Computed values

Within r²SCAN+rVV10 with HSE06 band edges, interstitial H in CdBeTe2 (I-42d) is found to have a transition level above valence band (+1/-1) of 0.92 eV and a transition level below conduction band (+1/-1) of 1.81 eV. Within r2SCAN, orthorhombic Pt4CoFe3 (Pmma) is found to have a field gradient Vzz (Co) of -3.75 ×10²¹ V/m², a field gradient's asymmetry (Co) of 0.30, a quadrupole coupling size (Co) of 38.1 MHz and a highest NQR line (Co) of 8.09 MHz. orthorhombic In3ScO4Cl2Br2 (Fmm2) was studied in HSE06+D3(BJ), where its volume equals 20 Å³ per atom. CsCrMoF6 (C2/c) was studied in r²SCAN+U shifted to the HSE06 gap, where its onset of direct absorption at 1 per μm equals 4.98 eV, its calculated onset above band gap equals 1.07 eV, its onset of direct absorption at 10 per μm equals 9.58 eV, its direct absorption at 589 nm equals 0.00 per μm and its efficiency of an ideal solar cell 0.5 μm thick by direct absorption equals 0.0 %. Within r²SCAN+rVV10 shifted to the HSE06 gap, triclinic C14H14N2 (P-1) is found to have a refractive index at long wavelengths of 1.82, an electronic permittivity of 3.32, a refractive index at 589 nm of 1.89, a birefringence at long wavelengths of 0.358, a birefringence at 589 nm of 0.435 and a Abbe number of 16. monoclinic OsNa2Br6 (P21/c) was studied in r²SCAN+rVV10, where its Neel temperature equals 11 K, its mean field temperature equals 28 K, its Curie Weiss temperature equals -2.4 K, its magnon bandwidth equals 13 meV and its fastest magnon speed equals 4.5 km/s. Within rSCAN, double perovskite NbCrSr2O6 (magnetic ordering: ferromagnetic) is found to have a largest spin moment on one atom of 2.630 μB. RbAgPuSe2S (P21/m) was studied in HSE06, where its calculated band gap equals 0.6 eV. Within r2SCAN, monoclinic Ni2GeSi (P21/m) is found to have a plasma energy of 5.3 eV, a root mean square Fermi speed of 0.71 ×10⁶ m/s, a coupling weighted logarithmic mean phonon energy of 20 meV, a coupling weighted root mean square phonon energy of 25 meV, a lambda times mean square phonon energy of 140 meV² and a phonon energy below which half of lambda lies of 20 meV. Within r2SCAN, the In 3d photoelectron line of monoclinic Ga7InN8 (Cm) (reference: indium, in space group 139) is found to have a binding energy from the valence band top of 442.91 eV, a binding energy shift of -0.99 eV, an initial state part of the shift of -2.21 eV and a screening part of the shift of 1.22 eV. Within r2SCAN, monoclinic Ag2Y2Se3S (Cm) (8 GPa) is found to have a lowest optical phonon at the zone centre (negative if imaginary) of 43.40 cm⁻¹, a mean electronic relative permittivity of 7.912 and a long-wavelength refractive index (mean over directions) of 2.813. A defect pair of a Li dopant on a Zn site and a Si dopant on a Ga site in monoclinic ZnGaInO4 (P2/m) (ordered arrangement of the alloy atoms) was studied in HSE06, where its transition level above valence band (+1/0) equals 0.39 eV and its transition level below conduction band (+1/0) equals 2.59 eV. Within r2SCAN, tetragonal In2Pt2Ba (I4/mmm) is found to have an energy of formation of -0.7 eV per atom. Within r²SCAN+U, FeF2 (C2/m) is found to have an elastic constant (C46) of 1.0 GPa. tetragonal Ti2Ba3S7(001) surface (I4/mmm) (outermost layer S, subsurface Ba, from the bulk band edges) was studied in r2SCAN, where its surface electron affinity equals 3.9 eV. AuAsSe (P21/c) was studied in HSE06, where its calculated band gap equals 0.9 eV. Within r²SCAN + spin-orbit coupling, C16H14N2O4Zn (P-1) is found to have a valence spin splitting of 0.00 meV, a valence spin splitting coefficient α of 0.00 eV Å, a conduction spin splitting of 0.00 meV and a conduction spin splitting coefficient α of 0.00 eV Å. Within r2SCAN, W3Ag (Immm) is found to have an energy of formation of 0.6 eV per atom. Within strained cells' stresses (r²SCAN+rVV10), hexagonal antiperovskite Ba3SbN (temperature: 600, bands: hse06, carriers: holes, doping: 19) is found to have a longitudinal modulus, as AMSET was given it of 53 GPa. hexagonal ZnCaGe (P63/mmc) was studied in r²SCAN + spin-orbit coupling (remark: The undoped crystal's own electrons and holes change the coefficient by 10 μV/K or more up to 10²⁰ per cm³ at 300 K, up to 10²⁰ at 600 K and up to 10²⁰ at 900 K, and the second set's often at heavier doping and lower temperature too. Those values, of which some even have their sign reversed, hang on the overlap, and on giving electrons and holes the same relaxation time. r2SCAN can close a real gap. HSE06 gives these bands no gap), where its undoped conductivity over relaxation time (a, 300 K) equals 34 ×10¹⁸ per Ω m s, its undoped conductivity over relaxation time (a, 600 K) equals 42 ×10¹⁸ per Ω m s, its undoped conductivity over relaxation time (a, 900 K) equals 53 ×10¹⁸ per Ω m s, its undoped conductivity over relaxation time (c, 600 K) equals 22 ×10¹⁸ per Ω m s and its undoped conductivity over relaxation time (c, 900 K) equals 25 ×10¹⁸ per Ω m s. Within r²SCAN with HSE06 band edges, a vacancy on the Y sublattice in monoclinic AuYCaSe3 (P21/m) (remark: further charges may be stable) is found to have a transition level above valence band (-2/-3) of 0.41 eV and a transition level below conduction band (-2/-3) of 0.05 eV. rhombohedral HfGa2MgO6 (R3) was studied in r²SCAN shifted to the HSE06 gap, where its refractive index at 589 nm (across c) equals 1.97 and its refractive index at 589 nm (along c) equals 1.93. Within r2SCAN, ScMg3Ag2 (Pmc21) is found to have an absorption of a small sphere in water (400 to 700 nm) of 17 μm²/μm³ and an absorption of a small sphere in water (700 to 1350 nm) of 3.7 μm²/μm³. Within r²SCAN+rVV10, sulvanite-type VCu3Te4 is found to have a shear modulus of 22 GPa and a Young's modulus of 56 GPa. Within r²SCAN+rVV10, triclinic C32H26Mn2N4O10 (P-1) is found to have a hole mass (at 23° from [1−10]) of 7.8 m_e and a hole mass (at 7° from [110]) of 29 m_e. Experiment gives unstrained LuTaO4 (M'-type fergusonite, P2/a, P2/c) an electronic permittivity of 4.18 (ceramic, 300 K, infrared reflectivity fit). Within r2SCAN, M-type LuTaO4 (C2/c) (-2.4% biaxial strain in the (001) plane, other dimensions held) is found to have a lowest optical phonon at the zone centre (negative if imaginary) of 117.3 cm⁻¹, a mean electronic relative permittivity of 4.502 and a long-wavelength refractive index (mean over directions) of 2.122. Within MACE-MPA-0 (machine-learned potential), rhombohedral Al2Co3 (R-3m) (under uniaxial strain of +1.6% in the [0001] direction) is found to have an energy relative to the unstrained cell of 2.518 meV/atom and a uniaxial stress, positive in tension of 3.880 GPa. Ir(001) bonded to B-terminated YB2(0001) (aluminium diboride type) was studied in r²SCAN+rVV10 (remark: this method failed its lab check), where its work of separation equals 6.60 J/m², its work of adhesion (at most twice the metal's surface energy) equals 6.60 J/m² and its contact angle equals 31 degrees. orthorhombic Ga3Fe2Mn (Cmmm) was studied in r2SCAN, where its nearest neighbours (Fe–Fe) equals 2.60 Å, its nearest neighbours (Fe–Ga) equals 2.63 Å and its nearest neighbours (Mn–Ga) equals 2.65 Å. Within PBEsol, tetragonal Hg3BeS4 (I-42m) (remark: without LO-TO splitting) is found to have a top optical phonon of 506 cm⁻¹. Within r²SCAN+rVV10, monoclinic PtGe2Te2S2 (C2/m) (at 600 kelvin) is found to have a median speed (heat carriers along the worst direction) of 1.1 km/s and a median lifetime (heat carriers along the worst direction) of 45 ps. monoclinic VNbMgO2F8 (Cm) (under uniaxial strain of +1.2% in the [100] direction) was studied in r²SCAN+D3(BJ), where its calculated smallest direct gap equals 3.148 eV.